{"compound": "C10HgMn2O10", "space_group": "P-1", "system": "+4.5% biaxial strain in the (010) plane", "method": "rVV10", "remark": "without LO-TO splitting", "highest optical phonon frequency at Γ [cm-1]": 2047}
{"compound": "Ba1 Si2", "space_group": "P4332", "experiment": "Ba1 Si2 (orthorhombic, Pnma): highest zone-centre phonon = 486 cm⁻¹ (film, Raman microscopy)", "method": "DFT-PBEsol", "remark": "without LO-TO splitting", "highest optical phonon frequency at Γ [cm-1]": 369}
{"compound": "Ge1 Hf2 N1", "space_group": "P63/mmc", "system": "biaxial ε∥ = +1.2%, (0001) plane", "method": "DFT (r2SCAN)", "remark": "without LO-TO splitting", "highest optical phonon frequency at Γ [cm-1]": 508}
{"compound": "Cd2 S1 Se1", "space_group": "P3m1", "method": "r2SCAN+rVV10", "remark": "without LO-TO splitting", "highest optical phonon frequency at Γ [cm-1]": 266}
{"compound": "MgZnSeTe", "space_group": "R3m", "method": "SevenNet-l3i5 (machine-learned potential)", "remark": "without LO-TO splitting", "highest optical phonon frequency at Γ [cm-1]": 258}
{"compound": "Ni2Co3Pd", "space_group": "P-6m2", "method": "DFT (r2SCAN)", "remark": "without LO-TO splitting", "highest optical phonon frequency at Γ [cm-1]": 291}
{"compound": "Hf2MnIn", "space_group": "P4/mmm", "method": "PET-OMat-S (machine-learned potential)", "remark": "without LO-TO splitting", "highest optical phonon frequency at Γ [cm-1]": 190}
{"compound": "Al2 Fe1 Hf2 Ir2 Ni1", "space_group": "P-4m2", "method": "PET-OMat-S (machine-learned potential)", "remark": "without LO-TO splitting", "highest optical phonon frequency at Γ [cm-1]": 319}
{"compound": "Cu1 In3 O1", "space_group": "P4/mbm", "method": "MACE-MPA-0 (machine-learned potential)", "remark": "doubtful: it relaxed to a cell whose proportions differ from the given one's by over 8%; without LO-TO splitting", "highest optical phonon frequency at Γ [cm-1]": 668}
{"compound": "Ca1 O6 Pb1 S1", "space_group": "P312", "method": "vdW-DF2", "remark": "without LO-TO splitting", "highest optical phonon frequency at Γ [cm-1]": 627}
{"compound": "In3 Rh4 Ti1", "space_group": "I4/mmm", "method": "MACE-MPA-0 (machine-learned potential)", "remark": "doubtful: it relaxed to a cell whose proportions differ from the given one's by over 8%; without LO-TO splitting", "highest optical phonon frequency at Γ [cm-1]": 206}
{"compound": "Al1 Co3 Mo2", "space_group": "Cmmm", "method": "MACE-MPA-0 (machine-learned potential)", "remark": "without LO-TO splitting", "highest optical phonon frequency at Γ [cm-1]": 384}
{"compound": "Mn2 O4 V1", "space_group": "C2/m", "method": "DFT-PBEsol", "remark": "not the ground state; without LO-TO splitting", "highest optical phonon frequency at Γ [cm-1]": 623}
{"compound": "NbWCr2", "space_group": "Fm-3m", "method": "DFT (r2SCAN)", "remark": "without LO-TO splitting", "highest optical phonon frequency at Γ [cm-1]": 287}
{"compound": "Ba3 In2 O6", "space_group": "I4/mmm", "system": "under +1.5% shear between [110] and [001]", "method": "DFT (r2SCAN)", "remark": "without LO-TO splitting", "highest optical phonon frequency at Γ [cm-1]": 567}
{"compound": "Al1 Ca1 Mg1 Zn2", "space_group": "I-4m2", "system": "biaxial ε∥ = -0.75%, (001) plane", "method": "SOGGA", "remark": "without LO-TO splitting", "highest optical phonon frequency at Γ [cm-1]": 287}
{"compound": "Bi3S3Se2", "space_group": "I4/mmm", "method": "r2SCAN+D3(BJ)", "remark": "doubtful: this method may have relaxed the cell to another structure than the given one; without LO-TO splitting", "highest optical phonon frequency at Γ [cm-1]": 495}
{"compound": "Hg1 S2 Sn1", "space_group": "P3m1", "method": "hybrid DFT (HSE06)", "remark": "doubtful: it relaxed to a cell whose proportions differ from the given one's by over 8%; without LO-TO splitting", "highest optical phonon frequency at Γ [cm-1]": 359}
{"compound": "Ga1 O3 Y1", "space_group": "Pm-3m", "method": "BEEF-vdW", "remark": "without LO-TO splitting", "highest optical phonon frequency at Γ [cm-1]": 714}
{"compound": "YHfN2", "space_group": "R-3m", "method": "hybrid DFT (HSE06)", "remark": "without LO-TO splitting", "highest optical phonon frequency at Γ [cm-1]": 568}
{"compound": "Ag1 Nb1 Se3", "space_group": "Cmcm", "method": "PET-OMat-S (machine-learned potential)", "remark": "without LO-TO splitting", "highest optical phonon frequency at Γ [cm-1]": 251}
{"compound": "Ca2 Mg1 O7 Si2", "space_group": "P21/c", "method": "DFT (r2SCAN)", "remark": "without LO-TO splitting", "highest optical phonon frequency at Γ [cm-1]": 1032}
{"compound": "Ir2Si", "space_group": "P-62m", "method": "hybrid DFT (HSE06)", "remark": "without LO-TO splitting", "highest optical phonon frequency at Γ [cm-1]": 454}
{"compound": "C5 Nb2 V1 W2", "space_group": "P3m1", "method": "DFT-PBEsol", "remark": "without LO-TO splitting", "highest optical phonon frequency at Γ [cm-1]": 732}